DFT results

Li7YbBi3 [I4mm]
functional: r2SCAN+rVV10
cell volume per atom: 21.3 Å^3/atom

Rb2C2O4 (dirubidium oxalate) [Pbam]
functional: r²SCAN
cell volume per atom: 16.1 Å^3/atom
measured: volume 16.09 Å³/atom (diffraction)

Ba2MnSbO6 [Fm-3m]
functional: GGA-PBE
cell volume per atom: 13.6 Å^3/atom

Cu2ThSe3 [Cmc21]
functional: r2SCAN+rVV10
cell volume per atom: 20.7 Å^3/atom

K2NiF4-type distrontium titanate, at 8 GPa
functional: GGA-PBEsol
cell volume per atom: 12.8 Å^3/atom
measured: Sr2TiO4 (I4/mmm) at ambient pressure: volume 13.58 Å³/atom (diffraction)

Ba2MgGa3 [Cm]
functional: r²SCAN
cell volume per atom: 27.7 Å^3/atom

NaCuO2 [Cmcm]
functional: r²SCAN
cell volume per atom: 12.9 Å^3/atom
measured: NaCuO2 (C2/m): volume 11.45 Å³/atom (diffraction)

YAuAl [P-62m]
functional: r²SCAN
cell volume per atom: 20.8 Å^3/atom

MnCo3 [Pm-3m]
functional: GGA-PBEsol
cell volume per atom: 10.2 Å^3/atom

Mn4Fe11Ga5 [I4/m]
functional: r²SCAN
cell volume per atom: 12.9 Å^3/atom

AgCu2Sb [P-6m2]
functional: r²SCAN
cell volume per atom: 17.8 Å^3/atom

hexagonal WC [P-6m2]
functional: PET-OMat-S (machine-learned potential)
cell volume per atom: 10.6 Å^3/atom
measured: volume 10.38 Å³/atom (diffraction)

KYTe2 [R-3m]
functional: HSE
cell volume per atom: 35.7 Å^3/atom

B3N2Sb [I-4m2]
functional: GGA-PBE
cell volume per atom: 10.0 Å^3/atom

SrHgO2 [R-3m], -0.75% biaxial strain in the (0001) plane
functional: GGA-PBEsol
cell volume per atom: 19.7 Å^3/atom
measured: unstrained SrHgO2 (P3221): volume 20.14 Å³/atom (diffraction)

LiUTe2 [R-3m]
functional: HSE
cell volume per atom: 30.4 Å^3/atom